Q: What does r2SCAN give for HgSiF6 in R-3, rhombohedral?
A: The low-frequency dielectric constant is 7.

Task: estimate the r2SCAN result for AlNbC2 in P-6m2.
Answer: lowest ω_opt(Γ) (< 0 if imaginary) 234.1 1/cm

Task: estimate the r2SCAN result for Sr3MgV2O9 in P-3m1, trigonal.
Answer: volume per atom 12 Å³ per atom

Q: What does PET-OMat-S+D3(BJ) (machine-learned potential) give for a nanosheet of AlCl3 in C2/m, monoclinic (thickness of 5 layers)?
A: The energy of cleavage is 0.2 J m-2.

Task: estimate the r2SCAN+rVV10 result for BaB2O4 in Pbcn, orthorhombic.
Answer: calculated smallest direct gap 5.28 eV

Q: What does PET-OMAD-S (machine-learned potential) give for a nanosheet of TiZrSnS6?
A: The heat of formation is -1.1 eV per atom.

Q: What does PBE give for I in Fm-3m, cubic?
A: The calculated density is 6.03 g/cm^3, the E_compound − E_competing phases is 479 meV per atom, the cohesive energy (E_coh) is 0.83 eV per atom and the DOS(E_F) is 1.59 per eV per atom.
When I (Cmce) is measured, the cohesive energy is 1.107 eV per atom (enthalpy of atomization). When I (I2 molecular solid, Cmce) is measured, the density is 4.93 g/cm³ (298 K).

Q: What does r2SCAN+U give for monoclinic DyNiO3?
A: The heat of formation is -2.5 eV per atom.

Q: What does PBEsol with the coupling to phonons, with spin-orbit coupling give for Ca2HgGa in Fm-3m?
A: The Sommerfeld constant γ calculated with spin-orbit interaction is 7.39 mJ/(mol K²).

Task: estimate the HSE06 result for Ba2B3S6Cl in R32, rhombohedral.
Answer: volume per atom 29 Å³ per atom

Task: estimate the PBEsol result for orthorhombic FeSe2 (uniaxial strain ε = -2% along [001]).
Answer: volume per atom 16 Å³ per atom
As measured, unstrained FeSe2 (Pnnm) has a volume of 16.48 Å³/atom (50 K, diffraction).

Task: estimate the r2SCAN result for Ta4V3W6Al3 in Pmm2.
Answer: calculated density 13.63 g/cm^3, E_compound − E_competing phases 87 meV per atom, cohesive energy (E_coh) 6.64 eV per atom and DOS(E_F) 0.62 per eV per atom

Q: What does PBE+D3(BJ) give for a nanosheet of ordered Sb2Se1.5Te1.5 in Pm, monoclinic (1L)?
A: The energy of cleavage is 0.4 J m-2.

Task: estimate the mBJ result for β-SrCN2 in R-3m, rhombohedral (-0.8% (0001) biaxial strain).
Answer: calculated energy band gap 5.5 eV

Task: estimate the r2SCAN+U fit to orders result for BaCo2(PO4)2 in P-3, trigonal.
Answer: magnon bandwidth from energy mapping 1 meV, Curie-Weiss temperature from energy mapping -10 K and spin-wave velocity v_sw from exchange constants fitted to different magnetic orders 0.2 km s⁻¹

Q: What does r2SCAN+rVV10 give for Ta2O4IBr in Amm2, orthorhombic (remark: without LO-TO splitting)?
A: The ω_max(Γ) is 826 1/cm.

Q: What does PBEsol give for B2 MgY in Pm-3m?
A: The 300 K electron mean free path is 2.668 nm.

Q: What does HSE06@PBE give for WSeTe in P63mc (+1.5% biaxial strain in the (0001) plane)?
A: The calculated minimum direct band gap is 1.749 eV.

Q: What does r2SCAN+rVV10 give for La2MgSi2 in P4/mbm, tetragonal?
A: The calculated density is 4.71 g/cm^3, the E_compound − E_competing phases is -52 meV per atom, the cohesive energy (E_coh) is 4.71 eV per atom and the DOS(E_F) is 0.37 per eV per atom.

Q: What does r2SCAN give for ScAgBe4 in Cmmm?
A: The heat of formation is -0.1 eV per atom.

Q: What does PBE give for Mo2NP in P-6m2, hexagonal?
A: The near-Fermi-level density of states (DOS, window half-width ≈ 0.2 eV) is 0.646 states/eV per atom and the Fermi-surface average of v_F is 3.908 10⁵ m/s.

Task: estimate the r2SCAN result for BaTiO3 in P63/mmc, hexagonal.
Answer: calculated smallest direct gap 2.25 eV
In experiments on BaTiO3 (tetragonal, P4mm), the smallest direct gap is 3.13 eV (single crystal, 298 K, from k^2 extrapolation, optical absorption edge).

Task: estimate the HSE06 result for YSc2InN4 in Pmm2, orthorhombic (+2% (001) biaxial strain).
Answer: calculated minimum direct band gap 1.804 eV

Task: estimate the r2SCAN+U result for K2MoF5 in P4/mmm, tetragonal.
Answer: FM stabilisation energy with both spin configurations on a common structure -31.8 meV per magnetic atom, change in E_AFM − E_FM per 1% volume expansion 0.43 meV per magnetic atom, volume change on going from antiparallel to parallel spin order 0.23 %, ferromagnetic moment size normalised to that in the antiparallel configuration 1.00, relative decrease in the AFM stabilization energy for a 1% volume expansion 1.3 % and AFM stabilization energy relative to FM order at identical geometry 32 meV per magnetic atom

Q: What does LDA give for Mg3Sb2 in P-3m1 (at 2 GPa)?
A: The lowest ω_opt(Γ) (< 0 if imaginary) is 79.31 1/cm.

Q: What does PBEsol give for ordered Ga0.5Al0.5N in R-3m, rhombohedral (+1% (11-20) biaxial strain)?
A: The calculated minimum direct band gap is 2.588 eV.

Q: What does r2SCAN give for Lu2In3 in P4/m, tetragonal?
A: The bulk modulus is 64 GPa.

Q: What does PBEsol give for beta-cristobalite SiO2 in I-42d (-1% biaxial strain in the (001) plane) (remark: without LO-TO splitting)?
A: The ω_max(Γ) is 1103 1/cm.
When unstrained SiO2 (P42/mnm) is measured, the highest zone-centre phonon is 966.2 cm⁻¹ (Raman).

Q: What does HSE06 give for ZnBe2Cl6 in Ccce, orthorhombic?
A: The calculated smallest direct gap is 6.37 eV.

Q: What does perturbation theory (r2SCAN) give for ordered Mg0.5Zn0.5O in Pmc21, orthorhombic (temperature: 300, bands: hse06, carriers: holes, doping: 19)?
A: The clamped-ion permittivity ε_∞ used for AMSET transport calculations is 3.4.

Task: estimate the r2SCAN+rVV10 result for BeMnI in P-3m1, trigonal.
Answer: calculated density 5.22 g/cm^3, E_compound − E_competing phases 390 meV per atom, cohesive energy (E_coh) 3.07 eV per atom and DOS(E_F) 0.41 per eV per atom

Task: estimate the PBEsol result for RbK3H4 in Pm-3m.
Answer: volume per atom 23 Å³ per atom